DFT results

- B2 KCl (Pm-3m): PBEsol mean electronic relative permittivity 2.686, long-wavelength refractive index (mean over directions) 1.639, birefringence (extraordinary less ordinary index) 0.000 [measured: KCl (Fm-3m): electronic permittivity = 2.19; KCl (sylvite): refractive index = 1.49 (infrared window)]
- Sc2Rh6C (Fm-3m): PBEsol with the coupling to phonons Sommerfeld coefficient γ 14.47 mJ/(mol K²)
- Y3In5 (Cmcm): PBEsol, at 300 K with vibrations volume at 300 K with vibrations by PBEsol 25.21 Å³ per atom
- GaB3N2As2 (Pmm2): rVV10 calculated band gap 0.20 eV
- OsC2O2Cl2 (C2/c): r2SCAN+rVV10 volume 17.9 Å³ per atom
- Y2ScInN4 (R-3m): PBEsol lowest optical phonon at the zone centre (negative if imaginary) 93.37 cm⁻¹, mean electronic relative permittivity 9.879, long-wavelength refractive index (mean over directions) 3.143
- W2S3Se (Pmm2): PBE+D3(BJ) energy of formation -0.86 eV per atom
- w-BN, at 16 GPa: PBE elastic constant C33 1138 GPa, elastic constant C44 348.8 GPa, Poisson's ratio (Hill average) 0.138, longitudinal speed of sound in a polycrystal 16.48 km/s, transverse speed of sound in a polycrystal 10.68 km/s, elastic Debye temperature 1949 K [measured: BN (cubic, F-43m) at ambient pressure: Poisson's ratio = 0.12; BN (w-BN (wurtzite), P63mc) at ambient pressure: Debye temperature = 1460 K; BN (wurtzite, P63mc) at ambient pressure: longitudinal speed of sound = 16000 m/s (orientational average, inelastic X-ray scattering), transverse speed of sound = 11450 m/s (orientational average, inelastic X-ray scattering)]
- Li2AlCrO4 (R-3m), double counting: following, kelvin: 600: PBEsol+DMFT at 600 K, paramagnetic paramagnet's gap by DMFT 2.3 eV, paramagnet's largest lasting local moment along one axis by DMFT 2.9 μB, largest instantaneous local moment along one axis by DMFT 3.02 μB
- Lu2AgRuO6 (Pnnm): r2SCAN volume 13.1 Å³ per atom
- Th3Pt2Cl2 (P-3m1): r2SCAN+rVV10 calculated band gap 0.00 eV
- NaMoSi2O6 (P-1): r2SCAN largest atomic moment 1.24 μB, magnetisation 0.00 T, lead of parallel spins over the best other order -168 meV per magnetic atom
- CuAu-type InGaP2: PBEsol bulk modulus 74 GPa
- YZn2Al6P8 (P3m1): r2SCAN net moment 0.00 μB per atom
- BaAg2O2 (P6/mmm): r2SCAN+rVV10 calculated band gap 0.00 eV
- TaNbAl2 (Fm-3m), on the lattice of TaNbMo2: PBEsol lowest optical phonon at the zone centre (negative if imaginary) 109.3 cm⁻¹
- γ-ZrH (P42/mmc): r2SCAN density 5.84 g/cm³, energy above competing phases -13 meV/atom, cohesive energy 4.50 eV/atom, states at Fermi level 0.43 per eV per atom
- MgZnO2 (P-6m2), +2% uniaxial strain along [1-100]: PBEsol lattice constant a 3.514 Å, lattice constant c 4.264 Å, density 4.504 g/cm³, mean distance to the nearest neighbour 2.012 Å, shortest distance from Zn to its first shell of neighbours 2.013 Å, longest distance from Zn to its first shell of neighbours 2.132 Å
- BaCu2O4 (I41/a): r2SCAN volume 13.3 Å³ per atom
- Zn2SSe (P3m1): PBE+D3(BJ) volume 21.0 Å³ per atom
- AlN, +2% biaxial strain in the (0001) plane: GW (G0W0 from PBE) calculated band gap 5.36 eV [measured: unstrained AlN (adamantine, P63mc): band gap = 6.2 eV (300 K)]
- Bi2UO6 (P-3m1): r2SCAN+rVV10 energy of formation -2.27 eV per atom
- double perovskite Ba2LuSbO6: r2SCAN density 7.57 g/cm³, energy above competing phases -120 meV/atom, cohesive energy 5.75 eV/atom
- AgBr (P63/mmc): r2SCAN static permittivity 13.4 [measured: AgBr (bromirite, Fm-3m): static permittivity = 12.4]
- Ni3Si (Pm-3m), at 6 GPa: r2SCAN (remark: doubtful) density of states within about 0.2 eV of the Fermi level 0.455 states/eV per atom
- NaBO2 (P21/c): PBEsol density 2.44 g/cm³ [measured: NaBO2 (hexagonal, R-3c): density = 2.46 g/cm³ (293 K)]
- galena (PbS) (Fm-3m), +1.2% biaxial strain in the (001) plane: GW (G0W0 from PBE) calculated band gap 0.83 eV [measured: unstrained PbS (galena, Fm-3m): band gap = 0.4 eV]
- stishovite (SiO2) (P42/mnm), +2% uniaxial strain along [110]: PBEsol lowest optical phonon at the zone centre (negative if imaginary) 219.4 cm⁻¹, mean lattice thermal conductivity at 300 K 63.01 W/(m K), lattice thermal conductivity across the c axis at 300 K 46.82 W/(m K), lattice thermal conductivity along the c axis at 300 K 95.38 W/(m K), mean lattice thermal conductivity at 300 K with a single isotope of each element 64.04 W/(m K) [measured: unstrained SiO2 (P42/mnm): thermal conductivity = 80 W/(m K) (single crystal, 295 K, time-domain thermoreflectance)]
- B2 SnSb: r2SCAN, from the optical spectrum plasma energy of the free electrons 10.38 eV
- MgSnO2 (010) (P21/m), 3.5 Å film: PBEsol surface energy 0.78 J/m²
- ZnO (F-43m), -2% biaxial strain in the (001) plane: GW (G0W0 from PBE) calculated smallest direct gap 1.787 eV [measured: unstrained ZnO (zinc blende, F-43m): band gap = 3.27 eV]
- NaPt3O4 (Pm-3n): isotropic Eliashberg theory in r2SCAN superconducting temperature by isotropic Eliashberg theory 0.0 K